Computed values

At the r²SCAN level, rhombohedral BGa₂InSb₄ [No. 160] (at a pressure of 4 GPa) shows a (V − V0)/V0 of -6.116 %.
According to PET-MAD-S 1.6 (machine-learned potential), Li2MgCdBiSb [Pmm2] (+3.6% shear strain between [001] and [100]) has a minimum optical phonon frequency ω_min at the Γ point (imaginary modes negative) of 54.08 1/cm.
At the PET-OMat-S (machine-learned potential) level, cubic MnNbRuTi(110) [No. 216] (6.5 Å thick layer) shows a specific surface energy of 2.5 J/m2.
At the r²SCAN+rVV10 level, C10H11ClO2 [P-1] shows a volume of 9 Å^3/atom. Experimentally, it has a volume of 10.12 Å³/atom (296 K, diffraction).
At the DFT-LDA level, ZnAlPSe [R3m] shows a theoretical direct band gap of 1.990 eV.
According to r²SCAN, tetragonal AgGa₄Mg₅ [No. 123] has a spectral width of the hyperbolic regime of 0.00 eV and an interband ε2 averaged over 800–2500 nm of 41.
At the r²SCAN level, orthorhombic Au₅GaZn [No. 63] shows a real part of the relative permittivity at 633 nm of -14 and an ε″(633 nm) of 17.
According to GGA-PBEsol, monoclinic Mo₅Ni₂ [No. 12] (at a pressure of 9 GPa) has a volume of 14 Å^3/atom.
At the r²SCAN level, orthorhombic InPPd₆Sr₂ [No. 59] shows an In NQCC (absolute value) of 468 MHz, a highest nuclear quadrupole resonance frequency of indium of 77.9 MHz, a Vzz(P) of 1.77 ×10²¹ V/m² and an asymmetry parameter of the electric field gradient at P of 0.93.
According to r²SCAN, orthorhombic Cu₁₁Sb₃ [No. 38] has a volume of 14 Å^3/atom. As measured, it has a volume of 13.92 Å³/atom (diffraction).
According to r²SCAN, triclinic BaCsF₂₂H₆NSi₂ [No. 1] has an E_form of -2.3 eV atom⁻¹.
According to r²SCAN, HgZn4S2Te3 [Cm] (-2.25% biaxial strain in the (001) plane) has a directional harmonic mean hole mass ⟨1/mh*⟩⁻¹ of 0.222 mₑ, an energy relative to the unstrained structure of 7.481 meV atom⁻¹ and an average in-plane stress (tensile positive) of -2.047 GPa.